Calculated properties

With GGA-PBEsol, we obtain for Ag in Fm-3m (at 6 GPa) a mean coefficient of linear thermal expansion at T = 300 K of 12.56 ppm/K, an overall Grueneisen parameter (T = 300 K) of 2.300, a molar heat capacity at constant pressure and 300 K of 24.87 J/(mol K) and an absolute entropy at 298.15 K of 38.64 J/(mol K). Measurements on Ag (Fm-3m) at ambient pressure find a linear thermal expansion coefficient of 20 10⁻⁶/K (273 to 373 K) and a Grüneisen parameter of 2.4 (300 K, nominal value). Measurements on Ag (fcc, Fm-3m) at ambient pressure find a heat capacity of 25.4 J/(mol K) (298 K) and a standard entropy of 10.2 cal/(mol K).
With PET-OMAD-S (machine-learned potential), we obtain for C4 Ta3 Ti1 in Pm-3m, No. 221 a mean coefficient of linear thermal expansion at T = 300 K of 6.222 ppm/K, an overall Grueneisen parameter (T = 300 K) of 1.934, a molar heat capacity at constant pressure and 300 K of 146.00 J/(mol K) and an absolute entropy at 298.15 K of 155.36 J/(mol K).
Calculations on ordered AlSb<sub>0.75</sub>P<sub>0.25</sub> in P-43m, No. 215 with PET-OMAD-S (machine-learned potential) yield a mean coefficient of linear thermal expansion at T = 300 K of 3.735 ppm/K, an overall Grueneisen parameter (T = 300 K) of 0.463, a molar heat capacity at constant pressure and 300 K of 44.80 J/(mol K) and an absolute entropy at 298.15 K of 61.00 J/(mol K).
With DFT-LDA, we obtain for ordered Zn<sub>0.5</sub>Cd<sub>0.5</sub>Te in P-4m2, No. 115 a mean coefficient of linear thermal expansion at T = 300 K of 6.343 ppm/K, an overall Grueneisen parameter (T = 300 K) of 0.717, a molar heat capacity at constant pressure and 300 K of 48.50 J/(mol K) and an absolute entropy at 298.15 K of 86.72 J/(mol K).
Calculations on ordered AlSb<sub>0.25</sub>As<sub>0.75</sub> in P-43m, No. 215 with PET-OMAD-S (machine-learned potential) yield a mean coefficient of linear thermal expansion at T = 300 K of 3.503 ppm/K, an overall Grueneisen parameter (T = 300 K) of 0.428, a molar heat capacity at constant pressure and 300 K of 44.74 J/(mol K) and an absolute entropy at 298.15 K of 58.86 J/(mol K).
With GGA-PBEsol, we obtain for rock-salt lead telluride (PbTe) a mean coefficient of linear thermal expansion at T = 300 K of 18.65 ppm/K, an overall Grueneisen parameter (T = 300 K) of 2.078, a molar heat capacity at constant pressure and 300 K of 51.10 J/(mol K) and an absolute entropy at 298.15 K of 109.08 J/(mol K). When it is measured, the linear thermal expansion coefficient is 19.8 10⁻⁶/K (298 K), the Grüneisen parameter is 2.03 (rocksalt, X-ray diffraction), the heat capacity is 50.7 J/(mol K) and the standard entropy is 110.04 J/(mol K).
With GGA-PBEsol, we obtain for B1 rubidium fluoride (RbF) a mean coefficient of linear thermal expansion at T = 300 K of 34.66 ppm/K, an overall Grueneisen parameter (T = 300 K) of 1.667, a molar heat capacity at constant pressure and 300 K of 50.62 J/(mol K) and an absolute entropy at 298.15 K of 80.92 J/(mol K). When RbF (Fm-3m) is measured, the linear thermal expansion coefficient is 34 10⁻⁶/K (NaCl structure, 298 K, dilatometer), the Grüneisen parameter is 1.427 (rock salt, 300 K, pulse ultrasonic), the heat capacity is 50.5 J/(mol K) (298 K) and the standard entropy is 75.3 J/(mol K) (rock-salt, 298 K).
Calculations on zinc-blende cadmium sulfide (CdS) in F-43m, No. 216 with PET-OMAD-S (machine-learned potential) yield a mean coefficient of linear thermal expansion at T = 300 K of 3.461 ppm/K, an overall Grueneisen parameter (T = 300 K) of 0.403, a molar heat capacity at constant pressure and 300 K of 46.42 J/(mol K) and an absolute entropy at 298.15 K of 72.94 J/(mol K). In the lab, CdS (P63mc) shows a Grüneisen parameter of 0.61 (298 K), a heat capacity of 47.6 J/(mol K) (300 K) and a standard entropy of 17 cal/(mol K) (298.16 K). In the lab, CdS (wurtzite, P63mc) shows a linear thermal expansion coefficient of 4 10⁻⁶/K.
With GGA-PBEsol, we obtain for ordered CdSe<sub>0.5</sub>S<sub>0.5</sub> in Cm, No. 8 a mean coefficient of linear thermal expansion at T = 300 K of 2.928 ppm/K, an overall Grueneisen parameter (T = 300 K) of 0.335, a molar heat capacity at constant pressure and 300 K of 47.30 J/(mol K) and an absolute entropy at 298.15 K of 79.98 J/(mol K).
Calculations on CsCl-type MgRh in Pm-3m, No. 221 with DFT-LDA yield a mean coefficient of linear thermal expansion at T = 300 K of 11.27 ppm/K, an overall Grueneisen parameter (T = 300 K) of 1.776, a molar heat capacity at constant pressure and 300 K of 46.86 J/(mol K) and an absolute entropy at 298.15 K of 58.46 J/(mol K).
Calculations on tetragonal barium tungstate (BaWO4) with GGA-PBEsol yield a mean coefficient of linear thermal expansion at T = 300 K of 11.97 ppm/K, an overall Grueneisen parameter (T = 300 K) of 1.142, a molar heat capacity at constant pressure and 300 K of 118.20 J/(mol K) and an absolute entropy at 298.15 K of 156.12 J/(mol K). When BaWO4 (I41/a) is measured, the linear thermal expansion coefficient is 23 10⁻⁶/K (tetragonal, along c), the heat capacity is 133.8 J/(mol K) (298 K) and the standard entropy is 154.1 J/(mol K) (298 K).
Calculations on B1 barium oxide (BaO) with PET-OMAD-S (machine-learned potential) yield a mean coefficient of linear thermal expansion at T = 300 K of 17.85 ppm/K, an overall Grueneisen parameter (T = 300 K) of 2.066, a molar heat capacity at constant pressure and 300 K of 48.74 J/(mol K) and an absolute entropy at 298.15 K of 75.10 J/(mol K). Measurements on it find a linear thermal expansion coefficient of 17.8 10⁻⁶/K (mean), a Grüneisen parameter of 1.631 (rock salt, 298 K), a heat capacity of 47.78 J/(mol K) and a standard entropy of 70.2 J/(mol K) (298 K).
Calculations on Lu1 Ni4 Sb4 Y3 in P-43m, No. 215 with GGA-PBEsol yield a mean coefficient of linear thermal expansion at T = 300 K of 10.52 ppm/K, an overall Grueneisen parameter (T = 300 K) of 1.671, a molar heat capacity at constant pressure and 300 K of 289.9 J/(mol K) and an absolute entropy at 298.15 K of 412.4 J/(mol K).
Calculations on beta-LiPb in Pm-3m with GGA-PBE yield a mean coefficient of linear thermal expansion at T = 300 K of 29.17 ppm/K, an overall Grueneisen parameter (T = 300 K) of 1.614, a molar heat capacity at constant pressure and 300 K of 49.72 J/(mol K) and an absolute entropy at 298.15 K of 85.52 J/(mol K).
With PET-OMAD-S (machine-learned potential), we obtain for Cu1 Y1 in R-3m, No. 166 a mean coefficient of linear thermal expansion at T = 300 K of 14.17 ppm/K, an overall Grueneisen parameter (T = 300 K) of 1.533, a molar heat capacity at constant pressure and 300 K of 49.58 J/(mol K) and an absolute entropy at 298.15 K of 85.40 J/(mol K).
Calculations on fluorite cadmium fluoride (CdF2) with GGA-PBEsol (remark: doubtful) yield a mean coefficient of linear thermal expansion at T = 300 K of 18.48 ppm/K, an overall Grueneisen parameter (T = 300 K) of 2.112 and a molar heat capacity at constant pressure and 300 K of 69.72 J/(mol K). Measurements on it find a linear thermal expansion coefficient of 19 10⁻⁶/K (fluorite), a Grüneisen parameter of 2.45 and a heat capacity of 66.99 J/(mol K) (fluorite, 295 K).
Calculations on B2 nickel monoaluminide (NiAl) with GGA-PBE yield a mean coefficient of linear thermal expansion at T = 300 K of 12.82 ppm/K, an overall Grueneisen parameter (T = 300 K) of 1.970, a molar heat capacity at constant pressure and 300 K of 46.48 J/(mol K) and an absolute entropy at 298.15 K of 53.56 J/(mol K). Experimentally, it has a linear thermal expansion coefficient of 13.5 10⁻⁶/K (polycrystal, 293 to 473 K, push-rod dilatometry), a heat capacity of 45.9 J/(mol K) (300 K) and a standard entropy of 54.1 J/(mol K) (cubic, 298 K).
Calculations on rock-salt sodium chloride (NaCl) with GGA-PBE yield a mean coefficient of linear thermal expansion at T = 300 K of 39.96 ppm/K, an overall Grueneisen parameter (T = 300 K) of 1.681, a molar heat capacity at constant pressure and 300 K of 50.90 J/(mol K) and an absolute entropy at 298.15 K of 73.68 J/(mol K). Experimentally, it has a linear thermal expansion coefficient of 40 10⁻⁶/K (halite, 273 to 373 K), a Grüneisen parameter of 1.62 (298.15 K, thermodynamic), a heat capacity of 12 cal/(mol K) (298 K) and a standard entropy of 72.14 J/(mol K) (halite, 298 K).
Calculations on rock-salt strontium telluride (SrTe) in Fm-3m, No. 225 with GGA-PBE yield a mean coefficient of linear thermal expansion at T = 300 K of 16.55 ppm/K, an overall Grueneisen parameter (T = 300 K) of 1.497, a molar heat capacity at constant pressure and 300 K of 50.12 J/(mol K) and an absolute entropy at 298.15 K of 93.96 J/(mol K).
With PET-OMAD-S (machine-learned potential), we obtain for ordered Sc<sub>0.75</sub>Al<sub>0.25</sub>N in Imm2, No. 44 a mean coefficient of linear thermal expansion at T = 300 K of 7.091 ppm/K, an overall Grueneisen parameter (T = 300 K) of 1.466, a molar heat capacity at constant pressure and 300 K of 36.74 J/(mol K) and an absolute entropy at 298.15 K of 30.12 J/(mol K).
Calculations on C3 Ge5 in P-43m, No. 215 with GGA-PBEsol yield a mean coefficient of linear thermal expansion at T = 300 K of 5.045 ppm/K, an overall Grueneisen parameter (T = 300 K) of 0.911, a molar heat capacity at constant pressure and 300 K of 154.40 J/(mol K) and an absolute entropy at 298.15 K of 156.88 J/(mol K).
With GGA-PBEsol, we obtain for B6 Mo2 Ti1 in R-3m, No. 166 a mean coefficient of linear thermal expansion at T = 300 K of 5.677 ppm/K, an overall Grueneisen parameter (T = 300 K) of 1.573, a molar heat capacity at constant pressure and 300 K of 147.60 J/(mol K) and an absolute entropy at 298.15 K of 123.39 J/(mol K).
Calculations on body-centered cubic sodium (Na) (under an applied pressure of 4 GPa) with PET-OMAD-S (machine-learned potential) yield a mean coefficient of linear thermal expansion at T = 300 K of 24.06 ppm/K, an overall Grueneisen parameter (T = 300 K) of 0.986, a molar heat capacity at constant pressure and 300 K of 24.70 J/(mol K) and an absolute entropy at 298.15 K of 41.48 J/(mol K). Experimentally, Na (Im-3m) at ambient pressure has a Grüneisen parameter of 1.25 (298 K, from thermal expansion data) and a standard entropy of 12.3 cal/(mol K) (298 K, heat capacity integration). Experimentally, Na (bcc, Im-3m) at ambient pressure has a linear thermal expansion coefficient of 71 10⁻⁶/K (293 to 373 K) and a heat capacity of 28.24 J/(mol K) (298 K).
Calculations on zinc-blende aluminum arsenide (AlAs) in F-43m, No. 216 with GGA-PBEsol yield a mean coefficient of linear thermal expansion at T = 300 K of 3.891 ppm/K, an overall Grueneisen parameter (T = 300 K) of 0.529, a molar heat capacity at constant pressure and 300 K of 44.22 J/(mol K) and an absolute entropy at 298.15 K of 55.32 J/(mol K). Measurements on it find a linear thermal expansion coefficient of 5.2 10⁻⁶/K (sphalerite, 300 to 1100 K, mean, from lattice parameter data), a Grüneisen parameter of 0.66 (high-temperature value, thermal expansion), a heat capacity of 46.8 J/(mol K) (300 K, listed as cv) and a standard entropy of 60.2 J/(mol K) (cubic, 298 K).
Calculations on rock-salt rubidium bromide (RbBr) with GGA-PBE yield a mean coefficient of linear thermal expansion at T = 300 K of 43.62 ppm/K, an overall Grueneisen parameter (T = 300 K) of 1.637, a molar heat capacity at constant pressure and 300 K of 52.64 J/(mol K) and an absolute entropy at 298.15 K of 111.60 J/(mol K). Measurements on it find a linear thermal expansion coefficient of 38 10⁻⁶/K (NaCl type), a Grüneisen parameter of 1.46 (NaCl structure, high-temperature limit), a heat capacity of 53 J/(mol K) (298 K) and a standard entropy of 110 J/(mol K) (298 K).
Calculations on AuCu3-type ScIn<sub>3</sub> in Pm-3m, No. 221 with PET-OMAD-S (machine-learned potential) yield a mean coefficient of linear thermal expansion at T = 300 K of 15.89 ppm/K, an overall Grueneisen parameter (T = 300 K) of 1.639, a molar heat capacity at constant pressure and 300 K of 99.24 J/(mol K) and an absolute entropy at 298.15 K of 167.20 J/(mol K).
With GGA-PBE, we obtain for hexagonal titanium diboride (TiB2) a mean coefficient of linear thermal expansion at T = 300 K of 4.942 ppm/K, an overall Grueneisen parameter (T = 300 K) of 1.308, a molar heat capacity at constant pressure and 300 K of 44.52 J/(mol K) and an absolute entropy at 298.15 K of 27.939 J/(mol K). Measurements on TiB2 (P6/mmm) find a linear thermal expansion coefficient of 8.28 10⁻⁶/K, a heat capacity of 43.8 J/(mol K) and a standard entropy of 28.5 J/(mol K) (298.15 K).
Calculations on Al1 B6 Ti2 in R-3m, No. 166 with GGA-PBEsol yield a mean coefficient of linear thermal expansion at T = 300 K of 5.837 ppm/K, an overall Grueneisen parameter (T = 300 K) of 1.405, a molar heat capacity at constant pressure and 300 K of 135.45 J/(mol K) and an absolute entropy at 298.15 K of 89.784 J/(mol K).
Calculations on ordered Al<sub>0.25</sub>In<sub>0.75</sub>Sb in P-43m, No. 215 with PET-OMAD-S (machine-learned potential) yield a mean coefficient of linear thermal expansion at T = 300 K of 6.124 ppm/K, an overall Grueneisen parameter (T = 300 K) of 0.660, a molar heat capacity at constant pressure and 300 K of 47.90 J/(mol K) and an absolute entropy at 298.15 K of 82.76 J/(mol K).
Calculations on CsCl-type rhodium aluminide (RhAl) with DFT-LDA yield a mean coefficient of linear thermal expansion at T = 300 K of 8.303 ppm/K, an overall Grueneisen parameter (T = 300 K) of 1.966, a molar heat capacity at constant pressure and 300 K of 45.22 J/(mol K) and an absolute entropy at 298.15 K of 49.42 J/(mol K).
Calculations on clausthalite (lead selenide) (PbSe) with GGA-PBE yield a mean coefficient of linear thermal expansion at T = 300 K of 23.40 ppm/K, an overall Grueneisen parameter (T = 300 K) of 2.422, a molar heat capacity at constant pressure and 300 K of 51.74 J/(mol K) and an absolute entropy at 298.15 K of 104.54 J/(mol K). In experiments on it, the linear thermal expansion coefficient is 19.4 10⁻⁶/K (295 K), the Grüneisen parameter is 1.65 (NaCl type), the heat capacity is 50.2 J/(mol K) (298.15 K, evaluated compilation) and the standard entropy is 102.5 J/(mol K) (298.15 K, evaluated compilation).
With PET-OMAD-S (machine-learned potential), we obtain for tetragonal lead tungstate (PbWO4) a mean coefficient of linear thermal expansion at T = 300 K of 15.28 ppm/K, an overall Grueneisen parameter (T = 300 K) of 1.431, a molar heat capacity at constant pressure and 300 K of 121.08 J/(mol K) and an absolute entropy at 298.15 K of 168.90 J/(mol K). Experiment gives it a linear thermal expansion coefficient of 29.5 10⁻⁶/K (single crystal, along c, 298 to 1173 K), a heat capacity of 119.9 J/(mol K) (298 K) and a standard entropy of 168 J/(mol K) (tetragonal).